We ran DFT-PBE on rock-salt YS and found that its average DOS within approximately ±0.2 eV of the Fermi level is 0.460 states/eV per atom, its average vF is 8.638 10⁵ m/s, its free-carrier plasma energy averaged over all directions is 6.729 eV and its direction-averaged resistivity scaling figure of merit (ρ0λ) is 10.07 10⁻¹⁶ Ω m².
We ran PET-OMat, anharmonic (SCPH) (on a structure that the potential relaxed and DFT didn't) on Rb2KVCl5 (P4/mmm) (temperature: 300) and found that its minimum static SCPH frequency in the supercell at 300 K with a machine-learning interatomic potential is 18 cm^-1, its lowest static phonon frequency among unit-cell-doubling modes at 300 K from SCPH using a machine-learning interatomic potential is 18 cm^-1, its lowest static optical phonon frequency at Γ, if that mode is polar (SCPH, ML potential, 300 K) is 39 cm^-1, its anharmonicity metric σA (MLFF-based SCPH, T = 300 K) is 0.40, its vibrational free energy at 300 K from SCPH with a machine-learned potential is -58.3 meV per atom and its dynamical stabilization temperature (SCPH, machine-learned potential) is 0.0 K.
We ran r²SCAN+U on MnVAsO₆ (P312) and found that its magnetic moment per atom is 0.56 μB per atom.
We ran r²SCAN+rVV10 on Hg₂UO₄ (C2/m) and found that its compression modulus is 95 GPa.
We ran r²SCAN+rVV10 fit to orders on CsNiBr₃ (P6₃/mmc) and found that its Curie-Weiss temperature from energy mapping is -40 K. In the lab, it shows a Curie-Weiss temperature of -101 K.
We ran DFT-PBE on RbLuBr₄ (P2/c) and found that its atomic volume is 41.1 Å³/atom.
We ran DFT-HSE06 on RbCrCl₃ (I4/mcm) and found that its electronic band gap at the HSE06 level is 1.79 eV.
When hcp Mg (at p = 2 GPa) is calculated with DFT-PBEsol, the ab-plane ρ × λ is 9.759 10⁻¹⁶ Ω m² and the ρλ along the c-axis is 9.104 10⁻¹⁶ Ω m².
When calcite-type FeBO₃ is calculated with DFT-r2SCAN, the crystallographic density Dx is 4.26 g/cm³, the E_hull (compound itself excluded from the hull) is 1 meV per atom and the cohesive energy Ec is 5.99 eV atom⁻¹. In the lab, FeBO3 (R-3c) shows a density of 4.28 g/cm³ (trigonal, 298 K, X-ray density).
We ran r²SCAN+U on MnF3 (C2/m) and found that its largest local moment is 3.35 μ_B, its spontaneous magnetization is 0.87 T and its min(E_non-FM) − EFM is 18 meV per magnetic atom. Measurements on MnF3 (monoclinic, C2/c) find an ordered moment of 4 μB (for Mn, 4.2 K).
When a sheet of HfTiS2Se2 (P2/m) (2 layers) is calculated with PBE+D3(BJ), the energy of cleavage is 0.49 J m⁻².
When K₂PaF₇ (C2/c) is calculated with r²SCAN+rVV10, the crystallographic density Dx is 4.95 g/cm³ and the cohesive energy Ec is 5.29 eV atom⁻¹.
When cubic SrCl₂ is calculated with HSE06@PBE, the computed band-gap energy is 6.68 eV. Measurements on it find a band gap of 7.5 eV (Cl K and L2).
We ran DFT-PBEsol on antifluorite Li2S (Fm-3m) (at 1.5 GPa) and found that its frequency of the lowest Γ-point optical mode (negative values denote imaginary frequencies) is 355.4 cm^-1, its orientation-averaged phonon thermal conductivity at 300 K is 16.49 W/m-K and its mean phonon thermal conductivity κph at 300 K, excluding phonon-isotope scattering is 17.29 W/m-K.
When CoMn₂O₄ (I4₁/a) is calculated with r²SCAN+rVV10, the largest local moment is 3.29 μ_B, the spontaneous magnetization is 0.80 T and the min(E_non-FM) − EFM is -101 meV per magnetic atom. Experiment gives CoMn2O4 (spinel) a saturation moment per atom of 0.014 μB (4 K).
When zinc-blende InP (F-43m) (+1.5% uniaxial strain along [001]) is calculated with rev-vdW-DF2, the atomic volume is 26.5 Å³/atom. In the lab, unstrained InP (F-43m) shows a volume of 25.27 Å³/atom (diffraction).